DFT results

formula	space group	system	functional	remark	result	measured
Y2CH2	P-3m1	-	PBEsol, Reuss's bound at 300 K	-	bulk modulus in the Reuss approximation at 300 K calculated with the PBEsol functional 95 GPa	-
WTaSi	#46	in the unit cell of HfTaSi	DFT (PBE)	-	calculated bandgap 0.00 eV	-
zinc disulfate	#2	-	DFT (PBE)	-	magnetic moment 0.00 μB per atom	-
CdHgSe2	#115	-	PET-OMAD-S (machine-learned potential)	-	bulk modulus B_0 51 GPa	-
W2Mo2Te5Se3	#8	-	PET-OMAD-S+D3(BJ) (machine-learned potential)	-	E_f -0.32 eV atom⁻¹	-
NaOH·3H2O	Cm	-	r2SCAN+rVV10	-	calculated lowest direct bandgap 5.23 eV	-
BaMnO2	#14	transition: Néel	r2SCAN+U fit to orders, Monte Carlo	-	T_N (fit to magnetic configurations) 243 K	-
TaHS2	#194	temperature: 300, bands: hse06, carriers: holes, doping: 19	strained cells' levels (r2SCAN, without spin-orbit coupling)	-	deformation potential constant for holes 1.4 eV	-
antifluorite lithium telluride	#225	-	DFT (PBEsol)	-	harmonic mean of the directional hole effective masses 0.449 m_e	-
Ga3AlO6	Cm	-	r2SCAN+D4	-	mean atomic volume 10.1 A^3/atom	-
LiFeBr4	#14	-	r2SCAN+rVV10	-	energy required to release solid Br 0.59 eV per Br atom; first-stage gravimetric bromine release capacity 7.0 %	-
LaYS2	#123	-	PET-OMAD-S (machine-learned potential)	-	polycrystalline transverse sound velocity 2.498 km/s; Θ_D (elastic) 295.7 K	-
lithium chromate	#82	spin polarization neglected	DFT (PBE)	-	E_f -2.03 eV atom⁻¹	Li2CrO4 (R-3): formation enthalpy -1389 kJ/mol (298.15 K, National Bureau of Standards evaluation of thermochemical measurements)
HfPtSe3Te	#6	two-dimensional structure, N = 2 layers	r2SCAN+rVV10	-	cleavage energy 0.33 J/m2	-
Li2TcCl6	#148	-	r2SCAN+rVV10	-	crystal density 2.84 g cm⁻³; ΔE vs. competing phases -41 meV/atom; cohesive energy per atom 3.54 eV atom⁻¹	-
MgGaSbTe	#160	-	r2SCAN+rVV10	-	crystal density 4.60 g cm⁻³; ΔE vs. competing phases 84 meV/atom; cohesive energy per atom 3.07 eV atom⁻¹	-
Na2C2O4(CO3)	#11	-	DFT (r2SCAN)	-	magnetic moment 0.00 μB per atom	-
Pa2SbTe	Fm-3m	(110) surface	r2SCAN+rVV10	-	surface energy σ 1.21 J/m2	-
yttrium dialuminide	#227	-	PET-OMAD-S (machine-learned potential)	without LO-TO splitting	maximum zone-center phonon frequency (no LO-TO splitting) 384 cm^-1	-
Ba2LaPt2	#164	-	r2SCAN+rVV10	-	crystal density 7.24 g cm⁻³; ΔE vs. competing phases 37 meV/atom; cohesive energy per atom 5.04 eV atom⁻¹; electronic DOS g(E_F) 0.70 per eV per atom	-
Cs2PbGeBr6	#99	-	r2SCAN+rVV10	-	calculated bandgap 1.36 eV	-
NiCuGa	#156	in the unit cell of NiCuAl	DFT (r2SCAN)	-	in-plane ρλ product 8.365 10⁻¹⁶ Ω m²; bulk resistivity × MFP, c direction 8.737 10⁻¹⁶ Ω m²	-
Nb3ZrN4	#187	-	SevenNet-0 (machine-learned potential)	-	lowest zone-center optical phonon frequency (negative if imaginary) 99.60 cm^-1	-
ScAlN2	#156	in the unit cell of ScGaN2	DFT (r2SCAN)	-	harmonic mean of the directional hole effective masses 3.364 m_e	-
CoAl3	#123	under biaxial strain of +2.4% in the (001) plane, other dimensions fixed	DFT (r2SCAN)	-	lowest zone-center optical phonon frequency (negative if imaginary) 103.3 cm^-1	-
Ti3VSi4	#47	-	DFT (PBEsol)	-	bulk modulus B_0 150 GPa	-
NiAs-type palladium monotelluride	-	-	DFT (PBE)	-	mean atomic volume 22.6 A^3/atom	volume 21.17 Å³/atom (diffraction)
RhTeBr	#12	-	r2SCAN+rVV10, averaged at 300 K	-	average hole effective mass 1.27 m_e	-
PbSnSTe	#160	(11-20) face, 4.4 Å thick film	DFT (PBE)	-	surface energy σ 0.13 J/m2	-
spinel cobalt orthogermanate	-	double counting: following, kelvin: 600	PBEsol+DMFT at 600 K	-	percentage of magnetic-ion-derived states at the poorer edge of the DMFT gap E_g, reported as 0 if E_g is zero or set by a wide band 0.0 %	-
ZrSiC2	#160	at 20 GPa	DFT (r2SCAN)	-	a-axis lattice constant 3.185 Å; lattice parameter c 16.49 Å; crystal density 4.929 g cm⁻³; average nearest-neighbor distance 1.913 Å; d_min(Si–first shell) 1.837 Å; longest Si bond length in the first coordination shell 1.915 Å	-
NaZr2AsTe2	#166	-	r2SCAN+rVV10	-	crystal density 5.95 g cm⁻³; ΔE vs. competing phases -46 meV/atom; cohesive energy per atom 4.77 eV atom⁻¹; electronic DOS g(E_F) 0.30 per eV per atom	-